Calculated properties

In the lab, CdP2 (P43212) shows a band gap of 2.02 eV (single crystal, 293 K).
Task: estimate the HISS result for orthorhombic CdP₂.
Answer: calculated electronic band gap at the HISS level 2.38 eV and calculated HISS minimum direct gap minus fundamental gap 0.37 eV